We ran DFT-PBEsol on Pt2Si3 in P-3m1 (remark: without LO-TO splitting) and found that its top zone-centre optical mode is 320 cm⁻¹.

When MgGeN2 in R3m (+1.2% biaxial strain in the (0001) plane) is calculated with DFT-PBEsol, the K0 is 127 GPa.

When Ba3GeS4Te in R3m is calculated with DFT-r2SCAN, the volume per atom is 32.2 A^3/atom.

We ran r²SCAN+rVV10 on Cs2F6PdZn in Fm-3m and found that its modulus of rigidity (G) is 37 GPa and its Young modulus is 96 GPa.

When Al3B4HfMg4 in P3m1 is calculated with DFT-r2SCAN, the decomposition energy (negative if stable) is 70 meV per atom and the density of states at the Fermi level is 0.28 per eV per atom.

When GeHgSe4Tl2 in I-42m is calculated with DFT-HSE06, the calculated bandgap is 1.17 eV. In experiments on it, the band gap is 1.28 eV (tetragonal I-42m, 300 K, optical absorption).

We ran r²SCAN+rVV10 on Ni2Te2Ti in C2/m and found that its heat of formation is -0.52 eV per atom.

We ran DFT-HSE06 on zinc-blende CdTe in F-43m and found that its calculated minimum vertical band gap is 1.439 eV. Experiment gives it a band gap of 1.44 eV (cubic, direct).

We ran PBE0 on orthorhombic perovskite AlO3Sc and found that its heat of formation is -3.44 eV per atom.

We ran DFT (LDA) on BaCu2Sn2 in C2/m (compare: mixture) and found that its V0 (LDA) is 22.39 A^3/atom and its E_f (LDA) is -0.387 eV per atom.

We ran PW91 on AlBN2 in P-4m2 (+2% biaxial strain in the (110) plane) and found that its calculated bandgap is 3.11 eV.

We ran MACE-MPA-0 (machine-learned potential) on Mg3O5Zn2 in R-3m and found that its GH is 81.27 GPa, its modulus of elasticity (Hill average) is 208.4 GPa, its C11 is 292.1 GPa, its C12 is 98.63 GPa, its C13 is 85.76 GPa and its C33 is 309.6 GPa.